BiNa2K4Sb (space group P-6m2, No. 187)
functional: HSE06
calculated band gap: 0.7 eV

LiZnAcF6 (space group P312)
functional: HSE06
calculated band gap: 7.7 eV

BiAu2TlCl6 (space group R-3, No. 148)
functional: DD-r²SCANH
calculated band gap: 4.0 eV

TlCs3F4 (space group R3m, No. 160), -1% biaxial strain in the (0001) plane
functional: HSE06
calculated band gap: 5.2 eV

AlGa3Co4 (space group R-3m, No. 166), at 4.5 GPa
functional: HSE06
calculated band gap: 0.0 eV

fluorite-type platinum dialuminide (space group Fm-3m, No. 225), +2.4% uniaxial strain along [111], other dimensions held
functional: HSE06
calculated band gap: 0.0 eV
experimental value: unstrained PtAl2 (Fm-3m): band gap 0 eV (a metal, no gap)

Ta2TiSe6 (space group C2/m, No. 12)
functional: HSE06
calculated band gap: 0.0 eV

defect chalcopyrite CdIn2Te4 (space group I-4), on the r2SCAN+rVV10 structure
functional: r²SCAN0
calculated band gap: 2.5 eV
experimental value: band gap 1.27 eV (optical absorption)

W10O29 (space group P2/m, No. 10)
functional: HSE06
calculated band gap: 0.0 eV

PdNb2Se6 (space group C2/m, No. 12)
functional: HSE06
calculated band gap: 0.0 eV

Sn3S2Br2 (space group C2/m, No. 12)
functional: r²SCAN+rVV10
calculated band gap: 1.0 eV

BiNaSe2 (space group R-3m, No. 166)
functional: HSE06
calculated band gap: 1.7 eV

Co8PrP5 (space group Pmmn, No. 59)
functional: r2SCAN
remark: 4f levels left out
calculated band gap: 0.0 eV

AlIn2Sc2N5 (space group R3m, No. 160), R3m order with 25% unlike pairs
functional: HSE06
calculated band gap: 3.0 eV

Li4Cl3Br (space group Pm-3m)
functional: LDA (VWN)
calculated band gap: 5.6 eV

Fe2Ti3W(PO4)6 (space group P1)
functional: r²SCAN+U
calculated band gap: 0.9 eV

YBiHfO5 (space group P21/c), no spin
functional: r²SCAN+rVV10
calculated band gap: 3.4 eV

Cu5SnO10B2 (space group P21/c, No. 14)
functional: HSE06
calculated band gap: 3.4 eV

MnCu16B15S32 (space group P-4, No. 81)
functional: r²SCANh
calculated band gap: 0.0 eV

GaBi7Ag8F32 (space group C2/m, No. 12)
functional: r²SCAN0
calculated band gap: 4.9 eV

Cd2AsI (space group P3m1)
functional: HSE06
calculated band gap: 0.5 eV

GaHg2AuTe4 (space group I-42m, No. 121)
functional: PBEsol
calculated band gap: 0.0 eV

SrLaInSn (space group F-43m)
functional: HSE06
calculated band gap: 0.0 eV

In5ReLa (space group P4/mmm, No. 123)
functional: SCAN+rVV10
calculated band gap: 0.0 eV